First-principles data

crystal & symmetry & case & functional & theoretical band gap Eg [eV] & experiment \\
\hline
rock-salt cadmium oxide & - & P = 2 GPa & GGA-PBEsol & 0.00 & CdO (Fm-3m) at ambient pressure: band gap = 0.84 eV (100 K, thermoreflectance) \\
CaCu2MgN2 & P-4m2, tetragonal & - & HSE & 1.83 & - \\
La2IBr2 & C2/m, monoclinic & - & HSE & 0.65 & - \\
Ti2CO2 & R-3m, rhombohedral & - & HSE & 0.97 & - \\